Simulation summary

When Ba2Au5Sb3 (Ibam) is calculated with r2SCAN+rVV10, the energy above the hull (EAH) is 30 meV atom⁻¹, the cohesive energy of the solid is 3.81 eV/atom, the D(EF) is 0.34 per eV per atom, the unenhanced Sommerfeld coefficient γ is 7.9 mJ/(mol K²), the volumetric mass density is 10.56 g/cm3 and the energy of formation including the spin-orbit interaction is -0.620 eV/atom.
We ran r²SCAN on Y8RuAu2 (C2/m, #12) and found that its energy above the hull (EAH) is 43 meV atom⁻¹, its cohesive energy of the solid is 4.64 eV/atom, its D(EF) is 0.64 per eV per atom, its unenhanced Sommerfeld coefficient γ is 16.6 mJ/(mol K²), its volumetric mass density is 6.84 g/cm3 and its energy of formation including the spin-orbit interaction is -0.468 eV/atom.
We ran r²SCAN on La4Rh2Au (I-42d, #122) and found that its energy above the hull (EAH) is 8 meV atom⁻¹, its cohesive energy of the solid is 5.04 eV/atom, its D(EF) is 0.95 per eV per atom, its unenhanced Sommerfeld coefficient γ is 15.68 mJ/(mol K²), its volumetric mass density is 8.35 g/cm3 and its energy of formation including the spin-orbit interaction is -0.754 eV/atom.
We ran r²SCAN on MoFeNi2 (I-4m2, #119) and found that its energy above the hull (EAH) is 186 meV atom⁻¹, its cohesive energy of the solid is 4.81 eV/atom, its D(EF) is 0.93 per eV per atom, its unenhanced Sommerfeld coefficient γ is 8.72 mJ/(mol K²) and its volumetric mass density is 9.38 g/cm3.
When Sr2HfRuO6 (I4/m) is calculated with r²SCAN, the energy above the hull (EAH) is 8 meV atom⁻¹, the cohesive energy of the solid is 6.17 eV/atom, the D(EF) is 0.28 per eV per atom, the unenhanced Sommerfeld coefficient γ is 6.7 mJ/(mol K²), the volumetric mass density is 7.10 g/cm3 and the energy of formation including the spin-orbit interaction is -2.844 eV/atom.
When KSrF4 (I41/amd, #141) is calculated with r²SCAN, the energy above the hull (EAH) is 96 meV atom⁻¹, the cohesive energy of the solid is 4.07 eV/atom, the D(EF) is 0.22 per eV per atom, the unenhanced Sommerfeld coefficient γ is 3.12 mJ/(mol K²) and the volumetric mass density is 3.27 g/cm3.
We ran r²SCAN on V4C (I41/amd, #141) and found that its energy above the hull (EAH) is 95 meV atom⁻¹, its cohesive energy of the solid is 5.51 eV/atom, its D(EF) is 0.51 per eV per atom, its unenhanced Sommerfeld coefficient γ is 6.05 mJ/(mol K²) and its volumetric mass density is 6.08 g/cm3.
We ran r²SCAN on Ba4EuPt3O12 (C2/m) and found that its energy above the hull (EAH) is 3 meV atom⁻¹, its cohesive energy of the solid is 5.10 eV/atom, its D(EF) is 0.28 per eV per atom, its unenhanced Sommerfeld coefficient γ is 13.0 mJ/(mol K²), its volumetric mass density is 8.04 g/cm3 and its energy of formation including the spin-orbit interaction is -2.045 eV/atom.
When TaSb (P4/nmm, #129) is calculated with r2SCAN+rVV10, the energy above the hull (EAH) is 101 meV atom⁻¹, the cohesive energy of the solid is 5.68 eV/atom, the D(EF) is 0.25 per eV per atom, the unenhanced Sommerfeld coefficient γ is 1.18 mJ/(mol K²), the volumetric mass density is 12.23 g/cm3 and the energy of formation including the spin-orbit interaction is -0.126 eV/atom.
We ran r2SCAN+rVV10 on PtTe (R-3m) and found that its energy above the hull (EAH) is 41 meV atom⁻¹, its cohesive energy of the solid is 4.64 eV/atom, its D(EF) is 0.48 per eV per atom, its unenhanced Sommerfeld coefficient γ is 2.28 mJ/(mol K²), its volumetric mass density is 11.04 g/cm3 and its energy of formation including the spin-orbit interaction is -0.301 eV/atom. Experiment gives it a Sommerfeld coefficient of 3 mJ/(mol K²) (from 0.63 to 2.3 K, from the heat capacity, on a single crystal).
When NbVCu (P21/m, #11) is calculated with r²SCAN, the energy above the hull (EAH) is 75 meV atom⁻¹, the cohesive energy of the solid is 4.97 eV/atom, the D(EF) is 0.79 per eV per atom, the unenhanced Sommerfeld coefficient γ is 5.58 mJ/(mol K²) and the volumetric mass density is 7.98 g/cm3.
We ran r²SCAN on ordered Mg0.2Zn0.8 (Cmcm, #63) and found that its energy above the hull (EAH) is 80 meV atom⁻¹, its cohesive energy of the solid is 1.54 eV/atom, its D(EF) is 0.24 per eV per atom, its unenhanced Sommerfeld coefficient γ is 0.56 mJ/(mol K²) and its volumetric mass density is 6.08 g/cm3.
When LaTi2Ir2 (I4/mmm, #139) is calculated with r²SCAN, the energy above the hull (EAH) is 0.0 meV atom⁻¹, the cohesive energy of the solid is 6.39 eV/atom, the D(EF) is 0.96 per eV per atom, the unenhanced Sommerfeld coefficient γ is 11.35 mJ/(mol K²), the volumetric mass density is 10.26 g/cm3 and the energy of formation including the spin-orbit interaction is -0.877 eV/atom.
When CaPd7Ge2 (I4/mmm, #139) is calculated with r²SCAN, the energy above the hull (EAH) is 49 meV atom⁻¹, the cohesive energy of the solid is 4.38 eV/atom, the D(EF) is 0.35 per eV per atom, the unenhanced Sommerfeld coefficient γ is 8.2 mJ/(mol K²) and the volumetric mass density is 9.26 g/cm3.
When Cr3P2 (Pnma, #62) is calculated with r²SCAN, the energy above the hull (EAH) is 23 meV atom⁻¹, the cohesive energy of the solid is 3.90 eV/atom, the D(EF) is 0.29 per eV per atom, the unenhanced Sommerfeld coefficient γ is 3.35 mJ/(mol K²) and the volumetric mass density is 5.24 g/cm3.
When CeCuF5 (C2/c, #15) is calculated with r²SCAN, the energy above the hull (EAH) is 65 meV atom⁻¹, the cohesive energy of the solid is 5.00 eV/atom, the D(EF) is 0.86 per eV per atom, the unenhanced Sommerfeld coefficient γ is 14.14 mJ/(mol K²) and the volumetric mass density is 4.47 g/cm3.